formula; space group; case; method; remark; result; experiment
CdMgCs; I-42m, #121; -; r2SCAN; -; net moment 0.00 μB per atom; -
TlHgAuSe2; P2/c; -; HSE06+D3; -; "computed least direct gap 1.14 eV; density 9.63 g/cm³; energy above competing phases 56 meV/atom"; -
LiAuGa; P-62m; -; r2SCAN; -; net moment 0.00 μB per atom; -
SnSe with Na impurities at 10^18.3 cm⁻³, grown at 300 °C under conditions corresponding to 1 on a scale from anion-poor (0) to anion-rich (1); -; -; r2SCAN; an upper limit; log10 of the compensating charge per cm³ 12; -
SnZr2BaO6; R3m, #160; -; r2SCAN+rVV10; -; volume 14.8 Å³ per atom; -
NaRbSiF6; F-43m, #216; -; PBE; -; computed least direct gap 6.93 eV; -
BaTiO3; R3m; -; DD-r2SCANH with spin-orbit coupling; -; computed band gap 5.91 eV; BaTiO3 (phase not stated): band gap 3.41 eV (polycrystal, thermal gap extrapolated to 0 K from high-temperature redox enthalpies, high-temperature equilibrium conductivity)
LaYP2O8; I-4m2; -; PBEsol; -; static permittivity 10.0; -
NbNaSe2; P63/mmc, #194; -; PBE; -; energy of formation -1.01 eV per atom; -
Pb2Rh3Sr; P6/mmm, #191; -; r2SCAN; -; "density 10.42 g/cm³; energy above competing phases 34 meV/atom; cohesive energy 4.26 eV/atom; states at Fermi level 0.42 per eV per atom"; -
TaCs3S4; Pnma, #62; -; an optimally tuned hybrid with spin-orbit coupling; -; computed band gap 4.91 eV; -
PtRhRu2; I4/mmm, #139; -; PBEsol; -; "lowest optical phonon at the zone centre (negative if imaginary) 164.8 cm⁻¹; resistivity from phonons at 300 K (in the basal plane) 8.003 μΩ cm; resistivity from phonons at 300 K (along c) 7.438 μΩ cm; electron-phonon coupling constant λ 0.501; electrons' mean free path at 300 K 5.562 nm"; -
PdBaLi6; Immm, #71; -; r2SCAN; -; net moment 0.00 μB per atom; -
Sn3Cd3Lu2; R-3m, #166; -; r2SCAN+rVV10; -; energy of formation -0.35 eV per atom; -
La2LuScO6; R3; -; HSE06; -; computed band gap 6.00 eV; -
B2AsSb; R3m, #160; -; PBE0@PBE; -; computed band gap 1.89 eV; -
Li4Ni3Zn3; P4/mmm; -; r2SCAN; the magnetic order is undecided; net moment 0.03 μB per atom; -
ordered Sr0.25Ca0.75BrF; P4mm, #99; -; r2SCAN+rVV10; -; "change of the mean refractive index with pressure 26.43 10⁻³ per GPa; largest stress-optic coefficient 14.1 per TPa; largest acousto-optic figure of merit for longitudinal sound 33.96 10⁻¹⁵ s³/kg; largest Brillouin figure n⁷p²/ρv 215.6 10⁻⁹ m² s/kg"; -
B2 RuV; Pm-3m, #221; applied [001]–[110] shear of +3.6%; r2SCAN; -; "mean distance to the nearest neighbour 2.542 Å; shortest distance from Ru to its first shell of neighbours 2.542 Å; longest distance from Ru to its first shell of neighbours 2.630 Å"; -
Al3Pt2; P-3m1, #164; -; MACE-MPA-0 (machine-learned potential); -; volume 16.2 Å³ per atom; -
NiLaAs; I41md, #109; -; r2SCAN; -; energy of formation -1.17 eV per atom; -
Ti2EuKO6; Cm, #8; -; the Hubbard-I limit (on PBEsol, with multiplets scaled to measurement); -; "valence of the lanthanide in the Hubbard-I limit 3; charge-transfer energy from the filled bands to the 4f shell 2.4 eV"; -
rock-salt LiCl; -; (001)-plane biaxial strain: +3.6%; PBEsol; -; "energy relative to the unstrained cell 7.450 meV/atom; mean in-plane stress, positive in tension 2.009 GPa"; -
Ti2Si3C5; P3m1, #156; uniaxial strain ε = -1% along [0001]; PBEsol; doubtful; static permittivity 17.9; -
LiS4Br; -; sheet; HSE06; -; computed band gap 0.00 eV; -
CuTlTe2; I-42d; -; LDA; doubtful: it includes the strain energy of another functional's geometry; energy of formation -0.07 eV per atom; CuTlTe2 (phase not stated): formation enthalpy -72.6 kJ/mol (298 K, EMF)
IrSrO3; R-3c, #167; -; r2SCAN; -; "energy above competing phases 58 meV/atom; states at Fermi level 0.37 per eV per atom"; -
ordered Ge0.5Si0.5C; P-4m2, #115; -; PBEsol; -; hole mass (harmonic mean over directions) 0.408 m_e; -
half-Heusler LuPtSb; F-43m; -; PET-OMAD-S (machine-learned potential); -; volume 22.5 Å³ per atom; -
hexagonal Na3Sb; P63/mmc; -; r2SCAN; -; hole mass (harmonic mean over directions) 0.353 m_e; -
perovskite ZrLaO2N; -; -; r2SCAN+rVV10; -; energy of formation -3.11 eV per atom; -
zinc-blende GaSb; F-43m, #216; at 1 GPa; PBEsol; -; volume 28.0 Å³ per atom; -